paramelaconite (Cu4O3) by LAK -> spin magnetic moment of Cu 0.63 μB [lab value: ordered moment = 0.46 μB (single crystal, for Cu, single-crystal neutron diffraction)]